nichromite (NiCr2O4): theory against experiment

Volume
- experiment: 10.24 Å³/atom (302 K, diffraction)
- calculated, BEEF-vdW: 10.57 Å³/atom
- calculated, DFT-r2SCAN: 10.19 Å³/atom
- calculated, rev-vdW-DF2: 10.08 Å³/atom
- calculated, HSEsol: 9.94 Å³/atom
- calculated, r²SCANh: 10.17 Å³/atom
- calculated, r²SCAN+D4: 10.15 Å³/atom
- calculated, rVV10: 10.43 Å³/atom
- calculated, DFT-PBEsol: 9.886 Å³/atom
- calculated, BLYP: 10.7 Å³/atom
- calculated, DFT (LDA): 9.4 Å³/atom
- calculated, DFT-HSE06: 10.25 Å³/atom
- calculated, r²SCAN+U: 10.32 Å³/atom
- calculated, PBE0: 10.25 Å³/atom
- calculated, DFT-PBE: 10.33 Å³/atom

C11
- experiment: 252 GPa (spinel)
- calculated, optB88-vdW: 200 GPa
- calculated, DFT-PBE: 200 GPa
- calculated, DFT (LDA): 264 GPa
- calculated, LAK: 256 GPa
- calculated, PBE0: 260 GPa
- calculated, AM05: 234 GPa
- calculated, DFT-PBEsol: 230 GPa
- calculated, B3LYP: 247 GPa
- calculated, r²SCAN0: 276 GPa
- calculated, DFT-HSE06: 260 GPa

Density
- experiment: 5.27 g/cm³ (spinel)
- calculated, DFT-PBEsol: 5.425 g/cm³
- calculated, DFT-PBE: 5.192 g/cm³
- calculated, DFT-r2SCAN: 5.27 g/cm³